Calculated properties

HfSSe (C2/m, monoclinic), sheet, 5 ML; r²SCAN+D3(BJ); energy of cleavage: 0.34 J/m^2
Zr6NbZn (Fmmm, orthorhombic); r2SCAN meta-GGA; C_abs/V of a small sphere in water (400–700 nm): 14 μm²/μm³; C_abs/V of a small sphere in water (700–1350 nm): 3.8 μm²/μm³
CeFe2GeC (Cmcm, orthorhombic); r2SCAN meta-GGA; elastic shear modulus: 75 GPa; tensile modulus: 188 GPa
Ca2Pt4SnSb3 (P-4m2, tetragonal); r2SCAN meta-GGA; E_form: -0.78 eV per atom
MgCu2Ga4 (C2/m); r2SCAN meta-GGA; density of states at the Fermi level: 0.29 per eV per atom
zinc tantalate (ZnTa2O6) (C2, monoclinic); DFT (PBEsol); average high-frequency dielectric constant: 4.551; isotropically averaged refractive index n(λ → ∞): 2.133
Ir3Ge7(110) (Im-3m, cubic), outermost layer half a layer of Ge, subsurface IrGe; r2SCAN meta-GGA; surface formation energy: 1.16 J/m^2
GaMoF6 (R-3, rhombohedral); r²SCAN+U; elastic shear modulus: 32 GPa; tensile modulus: 74 GPa
EuPO4 (P21/c); optB86b-vdW; lattice constant a: 6.393 Å; unit-cell edge length b: 6.932 Å; c lattice constant: 8.085 Å; lattice angle β: 126.36 degrees [lab value: b = 6.864 Å (powder X-ray diffraction, on the paper's own axes)]
KNiO2 (I-42d, tetragonal); r2SCAN meta-GGA; formation energy ΔEcp relative to the most competing phases: 87 meV atom⁻¹
PbSb2S4 (R-3m); rVV10; lowest q = 0 optical phonon frequency ν_opt (minus sign if imaginary): 33.14 cm-1
Ag2MgScF7 (Imm2); r2SCAN meta-GGA; effective mass of electrons: 0.62 m₀
Tl3NdAc2Te6 (C2/m); r²SCAN+rVV10 shifted to the HSE06 gap; index of refraction at 589 nm for light polarized perpendicular to the ab-plane: 3.29; refractive index along the b axis at 589 nm: 3.31; refractive index for 589 nm light polarised parallel to the a-axis: 3.31
Li2InYSe4 (P2/m, monoclinic); DFT (PBEsol) (remark: doubtful); average high-frequency dielectric constant: 8.630; isotropically averaged refractive index n(λ → ∞): 2.938
Y13Ru2 (P-1, triclinic); r2SCAN meta-GGA; E_form: -0.10 eV per atom
SrCa3Rh2Ag2N2 (Fmmm, orthorhombic); PBEsol+DMFT; largest long-lived d-shell local moment in the paramagnetic state: 0.077 μB; max. instantaneous d moment: 1.160 μB; QP mass enhancement: 1.052
TiCuSi(101) (Pnma, orthorhombic); r2SCAN meta-GGA; surface formation energy: 2.14 J/m^2
Ra2LaOsO6 (Fm-3m, cubic); r2SCAN meta-GGA (remark: not the ground state); E_form: -2.63 eV per atom
Gd2W2O9 (P21/c); r2SCAN meta-GGA; Gd 5d electron count per atom (filled states): 1.1; centroid of the occupied Gd 5d PDOS (E_VBM = 0): -3.05 eV; Gd 4f electron count per atom (filled states): 7.1; centroid of the occupied Gd 4f PDOS (E_VBM = 0): -2.56 eV; W 5d electron count per atom (filled states): 3.0; centroid of the occupied W 5d PDOS (E_VBM = 0): -4.26 eV
Na3CoO3 (P-1); HSE06 hybrid DFT; highest Co on-site moment magnitude within atom-centered spheres: 2.82 μB; highest O on-site moment magnitude within atom-centered spheres: 0.28 μB
GeZrTi2O8 (P422, tetragonal); TM (remark: doubtful: it includes the strain energy of another functional's geometry); E_form: -2.67 eV per atom
gallium(II) sulfide (GaS) (Fmm2, orthorhombic); HSE06+D3; lowest q = 0 optical phonon frequency ν_opt (minus sign if imaginary): 72.57 cm-1
sodium iron trifluoride (NaFeF3) (Cmcm, orthorhombic); r²SCAN+U shifted to the HSE06 gap; direct absorption onset at α = 1 μm⁻¹: 4.27 eV; calculated blueshift of the absorption onset from the bandgap: 0.50 eV; direct absorption onset at α = 10 μm⁻¹: 7.93 eV; direct-transition absorption coefficient α(589 nm): 0.00 per μm; ideal solar cell efficiency for a 0.5 μm thick absorber with direct absorption only: 0.0 %
Ca3Ga2Si2 (Immm, orthorhombic); r2SCAN meta-GGA; luminous transmittance T_lum for a 10 nm thin film: 28 %; energy width ΔE of the hyperbolic window: 0.62 eV; ⟨ε2^inter⟩ (800–2500 nm): 9.2